Calculated properties

Cs2RbUS4 (P2/m) by r2SCAN+rVV10 shifted to the HSE06 gap -> calculated onset above band gap 0.32 eV, onset of direct absorption at 10 per μm 3.18 eV, direct absorption at 589 nm 0.00 per μm, efficiency of an ideal solar cell 0.5 μm thick by direct absorption 9.4 %
tetragonal strontium titanate, +1% uniaxial strain along [100] by DFT-PBEsol -> lowest optical phonon at the zone centre (negative if imaginary) -105.4 cm⁻¹, mean electronic relative permittivity 6.332, long-wavelength refractive index (mean over directions) 2.516; vs observed: unstrained SrTiO3 (Pm-3m): electronic permittivity 5.8 (powder, infrared reflectivity fit), refractive index 2.3977 (at 610 nm)
TlBr₂I (C2/m) by TASK -> mean electron effective mass 0.62 m_e
NpBi₂Li₃Se₆ (C2/m) by DFT (r2SCAN) -> mean electron effective mass 0.71 m_e
BaCa2V2O8 (R-3m) by DFT (r2SCAN) -> energy above hull 39 meV/atom, cohesive energy 6.02 eV/atom, density 4.22 g/cm³
praseodymium aluminum borate (1 0 2̄) (C2/c), terminated by O (out of 3 O) over half a layer of B₄O₆, 2 O (out of 3 O) and PrAl₃, from the bulk band edges by DFT (r2SCAN) (remark: 4f levels left out) -> surface ionization energy 8.18 eV
IrCs₂O₂F₄ (C2/m) by DFT (r2SCAN) -> mean Bader charge (Cs) 0.93 e, mean Bader charge (Ir) 2.41 e, mean Bader charge (O) -0.80 e, mean Bader charge (F) -0.67 e
Ni₂MgCl₆ (C2/m) by r2SCAN+U+rVV10 -> hole density of states mass 5.4 m_e, effective density of valence states at 300 K 3.1e+20 per cm³, distance to the next valence band of its spin 0.03 eV
CaZrSi2O7 (C2) by DFT (r2SCAN) -> elastic constant (C44) 77.9 GPa, elastic constant (C55) 94.3 GPa, elastic constant (C66) 57.3 GPa, elastic constant (C15) -16.5 GPa, elastic constant (C25) 41.6 GPa, elastic constant (C35) 21.4 GPa
Ga₅IrFe₄ (P4/mmm) by rSCAN (remark: doubtful: it includes the strain energy of another functional's geometry) -> formation energy 0.01 eV/atom
MnCu2 (P4/nmm), (110) surface by DFT (r2SCAN) -> work function 4.62 eV
Rh₅BaAs₃ (Cmcm) by DFT (r2SCAN) -> states at the Fermi level per eV per atom of its element (Ba 5d) 0.18, states at the Fermi level per eV per atom of its element (Rh 4d) 0.57, states at the Fermi level per eV per atom of its element (As 4s) 0.020, states at the Fermi level per eV per atom of its element (As 4p) 0.24
silver indium telluride (P4̄m2) by r2SCAN+SOC (remark: The undoped crystal's own electrons and holes change the coefficient by 10 μV/K or more up to 10¹⁸ per cm³ at 300 K, up to 10¹⁹ at 600 K and up to 10²⁰ at 900 K, and the second set's often at heavier doping and lower temperature too. Those values, of which some even have their sign reversed, hang on the gap, and on giving electrons and holes the same relaxation time. r2SCAN usually makes a gap too narrow. HSE06 gives these bands a gap of 0.45 eV) -> undoped conductivity over relaxation time (a, 300 K) 0.082 ×10¹⁸ per Ω m s, undoped conductivity over relaxation time (a, 600 K) 0.56 ×10¹⁸ per Ω m s, undoped conductivity over relaxation time (a, 900 K) 1.5 ×10¹⁸ per Ω m s, undoped conductivity over relaxation time (c, 300 K) 0.064 ×10¹⁸ per Ω m s, undoped conductivity over relaxation time (c, 600 K) 0.48 ×10¹⁸ per Ω m s, undoped conductivity over relaxation time (c, 900 K) 1.3 ×10¹⁸ per Ω m s
amorphous Cu50Nb12.5Ni12.5Ti12.5Zr12.5 by DFT (r2SCAN) (remark: a learned potential made the glass; this method failed its lab check) -> total thermal conductivity (100 K) 2.01 W/(m K), total thermal conductivity (150 K) 2.84 W/(m K), total thermal conductivity (200 K) 3.61 W/(m K), total thermal conductivity (250 K) 4.37 W/(m K), total thermal conductivity (400 K) 6.63 W/(m K), total thermal conductivity (500 K) 8.16 W/(m K)
RbNaLiAs (R3m) by DFT-PBEsol -> shear modulus (Hill average) 9.22 GPa, Young's modulus (Hill average) 23.15 GPa, elastic constant C11 43.69 GPa, elastic constant C12 9.76 GPa, elastic constant C13 5.10 GPa, elastic constant C33 22.77 GPa
yttrium nickel borocarbide (I4/mmm) by DFT (r2SCAN) -> mean on site force constant (Y) 153 N/m, mean on site force constant (Ni) 189 N/m, mean on site force constant (B) 224 N/m, mean on site force constant (C) 359 N/m
MgAg₂GeS₄ (I4̄), free holes by HSE06+SOC -> highest power factor over relaxation time (300 K) 28 ×10¹⁰ W/(m K² s), highest power factor over relaxation time (600 K) 41 ×10¹⁰ W/(m K² s), highest power factor over relaxation time (900 K) 45 ×10¹⁰ W/(m K² s)
Ga₆Ir₇Sc₄ (Im3̄m) by DFT (r2SCAN) -> calculated band gap 0.00 eV
half-Heusler SnAuY by DFT (r2SCAN) -> volume 25.0 Å³/atom; vs observed: SnAuY (P63mc): volume 22.87 Å³/atom (diffraction)
AlRhHf (P6̄2m) by DFT (r2SCAN) -> colour CIELAB (L*) 77, colour CIELAB (a*) -2, colour CIELAB (b*) -3, colour CIELAB (C*) 3
Al₇Co₂Fe₂ (R3̄m) by DFT (r2SCAN) -> bulk modulus 109 GPa
orthoenstatite-type magnesium metagermanate by DFT (r2SCAN) -> electron Frohlich coupling 1.68, electron polaron binding 130 meV, electron polaron mass 0.54 m_e, mean longitudinal polar phonon 75 meV
Zr3Mn8Al (P3m1) by DFT (r2SCAN) -> field gradient Vzz (Al) -0.96 ×10²¹ V/m², field gradient's asymmetry (Al) 0.92, quadrupole coupling size (Al) 3.40 MHz, highest NQR line (Al) 0.912 MHz
Bi2SnS4 (C2/m) by hybrid DFT (HSE06) -> calculated band gap 1.07 eV; vs observed: Bi2SnS4 (hexagonal): band gap 0.54 eV
UTl₂S₃ (P2₁/m) by r2SCAN+rVV10 shifted to the HSE06 gap -> calculated onset above band gap 0.11 eV, onset of direct absorption at 10 per μm 3.01 eV, direct absorption at 589 nm 0.00 per μm, efficiency of an ideal solar cell 0.5 μm thick by direct absorption 15.8 %
titanium triselenide (P2₁/m) by r2SCAN+rVV10 -> elastic constant (C46) 0.8 GPa
Ti₄C₃N (Pm3̄m) by DFT (r2SCAN) -> bulk modulus 274 GPa
Rh₂PdK₂O₆ (C2/m) by DFT (r2SCAN) -> mean electron effective mass 3.90 m_e
Rh₂Cm₂O₇ (Fd3̄m) by DFT (r2SCAN) -> mean Bader charge (Rh) 1.63 e, mean Bader charge (Cm) 2.16 e, mean Bader charge (O) -1.08 e
NaBiWMoO8 (I-4) by DFT (r2SCAN) -> calculated least direct gap 3.44 eV, calculated band gap with spin-orbit coupling 2.63 eV; vs observed: NaBiWMoO8 (alloy, I41/a): band gap 3.24 eV (optical absorption)
Mo₂FeS₄ (1 0 1̄) (C2/c), terminated by 2 S over S by DFT (r2SCAN) -> outer atoms move out from slab middle (S) 0.01 Å
Cr₂AgYO₈ (I4̄), free holes by HSE06+SOC (remark: The holes are so heavy that they may hop rather than move in bands, which the calculation assumes) -> highest power factor over relaxation time (300 K) 11 ×10¹⁰ W/(m K² s), highest power factor over relaxation time (600 K) 12 ×10¹⁰ W/(m K² s), highest power factor over relaxation time (900 K) 12 ×10¹⁰ W/(m K² s)